1. barium orthotellurate (space group P21/c): r2SCAN meta-GGA high-frequency dielectric constant ε_∞ 3.70, ionic dielectric constant 12.4, refractive index n 1.92, birefringence 0.018, below-gap reflectance 0.100, electronic polarizability volume 19.3 Å³ per formula unit
2. nickel scandium tin oxide (NiSc2SnO6) (space group R3): HSE06 hybrid DFT computed electronic band gap 4.82 eV
3. zirconium gallium telluride (Zr2GaTe) (space group Cmcm): r²SCAN+rVV10 bulk elastic modulus 66 GPa
4. zinc-blende GaP (space group F-43m): r2SCAN meta-GGA cell length a 5.451 Å, mass density 4.129 g cm⁻³, mean nearest-neighbour distance 2.361 Å, average distance from Ga to its 4 nearest neighbors 2.361 Å [measured: a = 5.5 Å, density 4130 kg/m³, or 4.13 g/cm³ (cubic -43m)]
5. cadmium mercury oxide (CdHg3O4) (space group Pm), -2% biaxial strain in the (010) plane: HSE06+D3(BJ) volume 14.9 Å^3/atom
6. Ca2ZrTiGe2O10 (space group P-1), at 600 K: r2SCAN meta-GGA phonon thermal conductivity (κ_ph) 2.0 W/m-K, monoisotopic lattice thermal conductivity 2.1 W/m-K, polycrystalline lattice thermal conductivity (100 nm grain size) 1.9 W/m-K, lattice contribution to the thermal diffusivity 0.68 mm²/s, constant-volume heat capacity 3.01 MJ/(m³ K), mode-heat-capacity-weighted average anharmonic linewidth as a percentage of frequency 7.1
7. AgZrO(PO4) (space group C2/c): r2SCAN meta-GGA enthalpy of formation -2.52 eV/atom
8. BaHf4Se8 (space group R-3m): r²SCAN+rVV10 distance between the nearest hafnium and selenium atoms 2.65 Å, distance between the nearest barium and selenium atoms 3.18 Å
9. L12 TiCo3 (space group Pm-3m): r2SCAN meta-GGA C11 223 GPa, C12 190 GPa, C44 141 GPa
10. C8HN4O2Rb (space group P21/c): r²SCAN+rVV10 conduction-band density-of-states effective mass 4.4 m_0, N_c at room temperature 2.3e+20 cm⁻³, energy separation between the two lowest conduction bands 0.00 eV, hole eff. mass 6.5 m_0, hole density-of-states effective mass 5.1 m_0, effective density of states at the valence band edge at room temperature 2.9e+20 cm⁻³
11. ScNiGe (space group Pnma): r²SCAN+rVV10 width of the photon-energy interval showing hyperbolic behaviour 0.00 eV, CIE 1976 a,b chroma 3, color coordinate L* 73, a* 2, CIE b* 2, plasma energy (minimum over polarisation directions) 2.87 eV
12. thallium chromium tin bromide (TlCrSnBr6) (space group P312): r²SCAN+U+rVV10 magnetic moment per atom 0.00 μB per atom
13. MgSe (space group P42/mnm): SCAN computed min. direct gap 3.272 eV [measured: MgSe (zincblende, F-43m): band gap 4.0 eV]
14. holmium antimonide (Ho4Sb3) (space group I-43d): r²SCAN+rVV10 CIE L* 66, color coordinate a* 6, CIE b* -3, chroma C* 7
15. La2ThSe5 (space group Pnma): r2SCAN meta-GGA volume 27.6 Å^3/atom
16. wurtzite carborundum: r2SCAN meta-GGA largest electro-optic tensor element r_ij 0.53 pm/V, largest product of the cubed refractive index and the Pockels coefficient 9.47 pm/V, maximum electro-optic figure of merit n³r/ε (ε along the field) 0.88 pm/V
17. MoCo4Al3 intermetallic (space group P4/mmm): SevenNet-0 (machine-learned potential) volume 12.4 Å^3/atom
18. amorphous Sb45Ge6Se49: r²SCAN+rVV10 (remark: a learned potential made the glass; this method failed its lab check; its conductivities tend to be low) Allen–Feldman thermal conductivity κ_AF at room temperature 0.159 W/m-K, 300 K thermal diffusivity 0.121 mm²/s
19. thorium chromium germanide (ThCr2Ge2) (space group I4/mmm), (101) surface plane, outermost layer a half layer of Th, subsurface Cr: r2SCAN meta-GGA work function 3.21 eV
20. ZrCoBi (space group F-43m): r2SCAN meta-GGA B/G 1.86, compressional wave velocity 4.71 km s⁻¹, speed of sound (transverse waves) 2.64 km s⁻¹, average sound velocity 2.93 km s⁻¹, θ_D 323 K, lower limit of lattice thermal conductivity 0.76 W/m-K [measured: longitudinal speed of sound 4.613 km/s (polycrystal, 295 K, ultrasonic speeds of sound), transverse speed of sound 2.558 km/s (polycrystal, 295 K, ultrasonic speeds of sound), mean speed of sound 2.849 km/s (polycrystal, 295 K, ultrasonic speeds of sound), Debye temperature 314 K (polycrystal, 295 K, from elastic constants, ultrasonic speeds of sound)]
21. RhIn3 (space group P42/mnm): r²SCAN + spin-orbit coupling (remark: The undoped crystal's own electrons and holes change the coefficient by 10 μV/K or more up to 10²¹ per cm³ at 300 K, up to 10²¹ at 600 K and up to 10²¹ at 900 K, and the second set's often at heavier doping and lower temperature too. Those values, of which some even have their sign reversed, hang on the overlap, and on giving electrons and holes the same relaxation time. HSE06 gives these bands no gap) relaxation-time-normalized electrical conductivity of the undoped crystal at room temperature 130 ×10¹⁸ per Ω m s, relaxation-time-normalized electrical conductivity of the undoped crystal at 600 K 130 ×10¹⁸ per Ω m s, relaxation-time-normalized electrical conductivity of the undoped crystal at 900 K 130 ×10¹⁸ per Ω m s
22. PbS (space group Pnma), holes: r²SCAN + spin-orbit coupling (remark: The undoped crystal's own electrons and holes change the coefficient by 10 μV/K or more up to 10¹⁸ per cm³ at 900 K, and the second set's often at heavier doping and lower temperature too. Those values hang on the gap, and on giving electrons and holes the same relaxation time. r2SCAN usually makes a gap too narrow. HSE06 gives these bands a gap of 1.31 eV) thermoelectric power at 600 K and a carrier density of 1e+18 cm⁻³ 589 μV/K, thermoelectric power at 600 K and a carrier density of 1e+19 cm⁻³ 394 μV/K, thermoelectric power at 600 K and a carrier density of 1e+20 cm⁻³ 218 μV/K, thermoelectric power at 600 K and a carrier density of 1e+21 cm⁻³ 107 μV/K
23. Al(001) on HfO2(100) (polar orthorhombic hafnia structure): r²SCAN+rVV10 (remark: this method failed its lab check) work of separation 1.12 J/m^2, W_adh (upper limit 2 × metal surface energy) 1.12 J/m^2, Young contact angle θ_Y 94 degrees
24. CaCu4Zn intermetallic (space group F-43m): r2SCAN meta-GGA n(Cu 3d) per atom summed over filled states 9.8, DOS-weighted average of E − E_F over occupied Cu 3d states -3.08 eV, n(Zn 3d) per atom summed over filled states 10, DOS-weighted average of E − E_F over occupied Zn 3d states -7.38 eV
25. palladium copper arsenide (Pd6CuAs) (space group I4/mmm): r2SCAN meta-GGA CIE L* 81, color coordinate a* 0.00, CIE b* 4, chroma C* 4
26. Tl4SiSe4 (space group C2/c): r²SCAN+rVV10 formation energy relative to the convex hull 0.0 meV atom⁻¹, cohesive energy (E_coh) 3.31 eV/atom, mass density 7.41 g cm⁻³, spin-orbit-corrected formation energy per atom -0.475 eV/atom [measured: Tl4SiSe4 (monoclinic): density 7.41 g/cm³ (X-ray density)]
27. non-crystalline Nb20.9Ti6.2Pb4.1O68.8: r²SCAN+rVV10 (remark: a learned potential made the glass) Cahill-Watson-Pohl minimum thermal conductivity at room temperature 0.79 W/m-K, glass-limit thermal conductivity from Cahill's formula for T ≫ Θ_D 0.85 W/m-K, speed of sound (longitudinal) 4.40 km s⁻¹, shear wave velocity 2.39 km s⁻¹
28. NASICON-type BaZr4(PO4)6, at 300 K: r2SCAN meta-GGA phonon frequency below which 90% of the heat is carried 298 cm-1
29. Cu(111) on top of BaTe2(100): r²SCAN+rVV10 with HSE06 band edges (remark: this method failed a lab check: a barrier's change between two metals on one substrate) n-type barrier height 0.912 eV, p-type barrier height 0.168 eV
30. cesium cadmium thorium oxide (Cs2CdThO4) (space group P2/m): r2SCAN meta-GGA conduction-band density-of-states effective mass 0.37 m_0, N_c at room temperature 5.7e+18 cm⁻³, energy separation between the two lowest conduction bands 0.18 eV, hole eff. mass 1.9 m_0, hole density-of-states effective mass 3.1 m_0, effective density of states at the valence band edge at room temperature 1.4e+20 cm⁻³
31. lanthanum iridium copper silicide (La2Ir2CuSi3) (space group Amm2): r2SCAN meta-GGA C11 254 GPa, C12 96.8 GPa, C13 71.5 GPa, C22 240 GPa, C23 80.2 GPa, C33 199 GPa
32. bismuth indium sulfide (BiInS2) (space group C2/c): HSE06 + spin-orbit coupling n_i(300 K) 3e+21 cm⁻³, n_i(600 K) 3e+21 cm⁻³, n_i(900 K) 3e+21 cm⁻³